According to hybrid DFT (HSE06), a K2CuF4(001) slab (No. 64) (F termination above K2CuF2, from the bulk band edges) has a surface electron affinity of 2.84 eV.

According to DFT-PBEsol, In5PAsSb3 (R3m) has a lowest optical phonon at the zone centre (negative if imaginary) of 25.72 cm⁻¹.

According to DFT (r2SCAN), Ba4ZrN4 (P-1) has a field gradient Vzz (Zr) of -7.80 ×10²¹ V/m², a field gradient's asymmetry (Zr) of 0.63, a quadrupole coupling size (Zr) of 33.2 MHz and a highest NQR line (Zr) of 9.34 MHz.

According to DFT (r2SCAN), YAgAuSi2 (I-4m2) has an elastic constant (C11) of 185 GPa, an elastic constant (C12) of 69.0 GPa, an elastic constant (C13) of 89.9 GPa, an elastic constant (C33) of 200 GPa, an elastic constant (C44) of 70.4 GPa and an elastic constant (C66) of 44.8 GPa.

At the r2SCAN+U level, rutile-type VF2 (for T = 600 K) shows a lattice thermal conductivity within one 100 nm grain (a) of 4.2 W/(m K), a lattice thermal conductivity within one 100 nm grain (b) of 4.2 W/(m K) and a lattice thermal conductivity within one 100 nm grain (c) of 7.0 W/(m K).

At the r2SCAN+rVV10 with HSE06 band edges level, an AgScO2(0001) [R-3m]/BeSiN2(100) [Pna2_1] junction shows a valence offset (film less substrate) of 2.28 eV and a conduction offset (film less substrate) of -0.70 eV.

According to DFT (r2SCAN), the (010) surface of FeGeOS (P212121) (7.2 Å film) (remark: doubtful) has a work function of 4.84 eV.

At the SevenNet-l3i5 (machine-learned potential) level, CsVS2 (No. 15) shows a lowest optical phonon at the zone centre (negative if imaginary) of 32.95 cm⁻¹.

At the r2SCAN+rVV10 level, BaAuAs2 (Cmcm) shows a states at the Fermi level per eV per atom of its element (Ba 5d) of 0.17, a states at the Fermi level per eV per atom of its element (Au 5d) of 0.18, a states at the Fermi level per eV per atom of its element (As 4s) of 0.036 and a states at the Fermi level per eV per atom of its element (As 4p) of 0.48.

According to r2SCAN+U, Sr5Ca3CoFe7O24 (Cm) has a nearest neighbours (Fe–O) of 1.87 Å, a nearest neighbours (Co–O) of 1.92 Å, a nearest neighbours (Ca–O) of 2.43 Å and a nearest neighbours (Sr–O) of 2.52 Å.

At the hybrid DFT (HSE06) level, Ir4NiSi2 (R-3m) (+4.5% biaxial strain in the (0001) plane) shows a lowest optical phonon at the zone centre (negative if imaginary) of 82.64 cm⁻¹.

At the r2SCAN+U level, Ni2CoV3(PO4)6 (No. 1) shows a field gradient Vzz (Co) of 10.2 ×10²¹ V/m², a field gradient's asymmetry (Co) of 0.22, a quadrupole coupling size (Co) of 104 MHz and a highest NQR line (Co) of 22.1 MHz.

At the r2SCAN+rVV10 level, Au2SiS3 (Cmc21) shows an elastic constant (C11) of 23.0 GPa, an elastic constant (C12) of 17.1 GPa, an elastic constant (C13) of 17.7 GPa, an elastic constant (C22) of 71.8 GPa, an elastic constant (C23) of 35.4 GPa and an elastic constant (C33) of 63.3 GPa.

At the PET-OMAD-S (machine-learned potential) level, chalcopyrite MgSiP2 (P = 1 GPa) shows a volume of 20.4 Å³/atom. Measurements on MgSiP2 (I-42d) at ambient pressure find a volume of 20.65 Å³/atom (diffraction).

According to DFT (r2SCAN), Fe2TiAl (Fm-3m) has a bulk modulus of 194 GPa.

At the DFT (r2SCAN) level, melt-quenched amorphous Al0.92Si0.08O1.54 (remark: a learned potential made the glass) shows a static dielectric constant of 8.867.

At the revPBE level, LiV3O8 (P21/m) (remark: the highest polar mode's) shows a TO phonon at Γ of 1006 cm⁻¹.

According to r2SCAN+rVV10, amorphous Ge28Ga19Se53 (remark: a learned potential made the glass) has a density of 4.78 g/cm³.

At the HSE06+D3(BJ) level, MgAl2Se4 (No. 121) shows a calculated band gap of 3.17 eV.

According to r2SCAN+rVV10, melt-quenched amorphous B0.66Zr0.16Al0.13Si0.05OxNy (N/(N+O) = 0.38) (remark: a learned potential made the glass) has an electronic dielectric constant of 3.31 and a static dielectric constant of 7.68.

According to r2SCAN+rVV10, P4/mbm Hf3Ge2(100) on I-42m NiSi3P4(100) has a shortest distance across of 2.42 Å and an interface dipole of -1.50 eV.

According to PBEsol on HSE06 bands, n-type carriers in hexagonal GaP (remark: The mobility isn't shown to be converged with the carriers' mesh of wavevectors; Its two meshes differ by a factor of 1.5 or more, so the mobility and what follows from it may be far off) has a drift mobility at 300 K (a) of 320 cm²/(V s) and a drift mobility at 300 K (c) of 150 cm²/(V s).

At the hybrid DFT (HSE06) level, Sr2AgAs (No. 38) shows a calculated band gap of 0.00 eV.

At the DFT (r2SCAN) level, LaGd3O4Cl4 (No. 38) shows a magnetisation of 0.38 T.

According to DD-r2SCANH, HfSSe (No. 11) has a calculated band gap of 1.63 eV.

At the r2SCAN+U level, K2TlFeF6 (No. 14) shows a largest spin moment within a sphere of 4.09 μB and a best other order less best altermagnet of -1.2 meV per magnetic atom.

At the DFT (r2SCAN) level, Li2ZnGeSe4 (Pc) (at 600 K) shows a lattice thermal conductivity (a) of 2.1 W/(m K), a lattice thermal conductivity (b) of 2.0 W/(m K) and a lattice thermal conductivity (c) of 2.0 W/(m K).

According to r2SCAN+rVV10, Ca6Ge2NS (No. 14) has a plasma frequency of 1.69 eV, a rms Fermi velocity of 2.34 ×10⁵ m/s, a resistivity times mean free path of 43.0 ×10⁻¹⁶ Ω m², a lowest plasma frequency of 1.16 eV, a highest plasma frequency of 1.91 eV and a resistivity times mean free path along best axis of 34.4 ×10⁻¹⁶ Ω m².

According to DFT (r2SCAN), Mg3CoAl3Ge2 (No. 189) has a plasma frequency of 4.69 eV, a rms Fermi velocity of 8.28 ×10⁵ m/s, a resistivity times mean free path of 19.5 ×10⁻¹⁶ Ω m², a lowest plasma frequency of 2.79 eV, a highest plasma frequency of 7.11 eV and a resistivity times mean free path along best axis of 9.16 ×10⁻¹⁶ Ω m².

At the HSE06 with spin–orbit coupling level, GaAs0.125P0.875/AlP, strained to GaAs0.1875P0.8125 (001) shows an electron barrier from the first layer into the second of -0.586 eV, a hole barrier from the first layer into the second of 0.698 eV, a calculated first layer's gap of 2.117 eV and a calculated second layer's gap of 2.229 eV.

According to r2SCAN with spin–orbit coupling, HgZnTe2 (No. 31) (remark: The undoped crystal's own electrons and holes change the coefficient by 10 μV/K or more up to 10¹⁸ per cm³ at 600 K and up to 10¹⁹ at 900 K, and the second set's often at heavier doping and lower temperature too. Those values, of which some even have their sign reversed, hang on the gap, and on giving electrons and holes the same relaxation time. r2SCAN usually makes a gap too narrow. HSE06 gives these bands a gap of 0.72 eV) has a undoped conductivity over relaxation time (c, 300 K) of 0.00098 ×10¹⁸ per Ω m s, a undoped conductivity over relaxation time (c, 600 K) of 0.075 ×10¹⁸ per Ω m s and a undoped conductivity over relaxation time (c, 900 K) of 0.39 ×10¹⁸ per Ω m s.

According to DFT (r2SCAN), Cu2GaAsSe4 (No. 121) has a hole mass (in the ab plane) of 0.54 m_e and a hole mass (along c) of 2.0 m_e.